| Formula | Space group | System | Method | Result | experiment |
|---|---|---|---|---|---|
| InSe | - | isolated sheet, 2L, θ = 180°, Se atop In | rev-vdW-DF2 | bilayer E_bind per unit area 0.259 J/m^2 | - |
| orthorhombic LuHgSI | No. 59 | - | hybrid DFT (HSE06) | computed Eg 1.82 eV | - |
| cubic CsAu | No. 221 | +1% biaxial strain parallel to (001), zero out-of-plane strain | rSCAN | energy relative to the unstrained structure 0.659 meV/atom; average in-plane stress (σxx + σyy)/2 (tensile > 0) 0.300 GPa | - |
| Al2PAs | P-4m2 | -1% biaxial strain in the (001) plane | PET-MAD-S 1.6 (machine-learned potential) | energy relative to the unstrained structure 1.585 meV/atom; average in-plane stress (σxx + σyy)/2 (tensile > 0) -1.183 GPa | - |
| tetragonal BaAgSb2 | No. 129 | - | DFT (r2SCAN) | enthalpy of formation -0.61 eV atom⁻¹ | - |
| zinc-blende AlAs | F-43m | - | PBE+D3(BJ) | reciprocal of the direction-averaged inverse hole effective mass 0.239 m_0 | - |
| trigonal Ru2IrNi | No. 156 | - | DFT (LDA) | DOS within ~0.2 eV of EF 0.968 states/eV per atom; mean Fermi velocity ⟨vF⟩ 4.068 10⁵ m/s | - |
| antifluorite Li2O | - | biaxial ε∥ = -3%, (001) plane | DFT-PBE | computed Eg 5.06 eV | unstrained Li2O (Fm-3m): band gap 8.0 eV |